Calculated properties

F<sub>8</sub>GaRbSn<sub>2</sub> [P-1], 119Sn Mössbauer spectrum by r2SCAN+rVV10 → isomer shift against CaSnO3 or SnO2 (Sn) 3.59 mm/s, quadrupole splitting (Sn) 1.26 mm/s, field gradient Vzz (Sn) -15.0 ×10²¹ V/m², field gradient's asymmetry (Sn) 0.21
Hf<sub>2</sub>N<sub>2</sub>S [Immm], Hf self-interstitial by r2SCAN with HSE06 band edges (remark: further charges may be stable) → zero phonon line (electron capture at charge +3) 1.89 eV, relaxation energy (electron capture at charge +3) 0.31 eV, mean phonon energy (electron capture at charge +3) 53 meV, lower bound on the Huang Rhys factor (electron capture at charge +3) 5.8, classical barrier to nonradiative capture (electron capture at charge +3) 2.04 eV, emission peak if radiative (electron capture at charge +3) 1.59 eV
LaYAgSn [F-43m] by r2SCAN → net magnetic moment 0.23 μB/atom
α-pentatantalum trisilicide [I4/mcm], neutral Ta vacancy, Wyckoff 4c, x = 0, y = 0, z = 0, tantalum-rich by r2SCAN → unrelaxed formation energy 3.23 eV, change of net moment 0.0 μB
beta-Ge3N4 [P63/m] by a photodiode's simulation (drift-diffusion, with HSE06's gap and AMSET on r2SCAN's bands) (remark: for evenly absorbed light, since the calculation absorbs none) → photodiode bandwidth 1.07 GHz, saturation current density 172.8 A/cm²
CuPSiZr [P4/nmm], Co dopant on a Cu site, 1 out of 8 by r2SCAN → lattice constant a 3.578 Å, lattice constant c 9.433 Å, mean distance from the doped site to its 8 nearest neighbours 2.431 Å, change in volume per atom -0.787 %
CrF<sub>6</sub>Sr<sub>2</sub> [Cmce] by SevenNet-0 (machine-learned potential) (remark: without LO-TO splitting) → highest zone-center phonon frequency 424 cm-1
F<sub>8</sub>Ni<sub>3</sub>Rb<sub>2</sub> [C2/m] by r2SCAN+U → mean Bader basin volume (Rb) 26.1 Å³, mean Bader basin volume (Ni) 9.1 Å³, mean Bader basin volume (F) 14.8 Å³
(10-14)-oriented L11 silver antimony telluride surface by BEEF-vdW, on RPBE's structures → adsorption energy of O by BEEF-vdW 1.36 eV
Au<sub>2</sub>LaZn<sub>5</sub> [Immm] by r2SCAN → electrons per atom (filled shells, La 5d) 2.6, band centre from the Fermi level (filled shells, La 5d) -2.28 eV, electrons per atom (filled shells, La 4f) 0.2, band centre from the Fermi level (filled shells, La 4f) -1.75 eV, electrons per atom (filled shells, Au 5d) 9.7, band centre from the Fermi level (filled shells, Au 5d) -5.10 eV
α-SrTa<sub>2</sub>O<sub>6</sub> (101) with a rhombohedral SrSn<sub>2</sub>As<sub>2</sub> (0001) overlayer by r2SCAN+rVV10 → shortest distance across 2.21 Å, interface dipole 1.40 eV
Mg<sub>2</sub>N<sub>2</sub>Sr [P-3m1], N vacancy, in the growth limit that most favours this defect by r2SCAN with HSE06 band edges (remark: further charges may be stable) → formation energy with Fermi level in mid gap 1.22 eV
CaO<sub>4</sub>V<sub>2</sub> [P1] by r2SCAN+U → volume 12.1 Å³/atom; vs lab value: CaO4V2 (Pnma): volume = 10.54 Å³/atom (diffraction)
Pd<sub>14</sub>SbY [P4/mmm] by r2SCAN → interband ε2 (0.5 eV) 115, interband ε2 (0.75 eV) 71, interband ε2 (1 eV) 47, interband ε2 (1.25 eV) 35, interband ε2 (1.5 eV) 25, interband ε2 (2 eV) 18
SiC (110) [F-43m] with a tetragonal TeO<sub>2</sub> (101) overlayer by r2SCAN+rVV10 → work of separation 2.15 J/m², shortest distance across 1.65 Å, interface dipole -0.911 eV
Ta<sub>13.1</sub>Te<sub>18.1</sub>O<sub>68.8</sub> glass by r2SCAN+rVV10 (remark: a learned potential made the glass) → Cahill-Pohl minimum thermal conductivity at 300 K 0.63 W/(m K), Cahill-Pohl minimum thermal conductivity at high temperature 0.66 W/(m K), longitudinal speed of sound 3.44 km/s, transverse speed of sound 1.94 km/s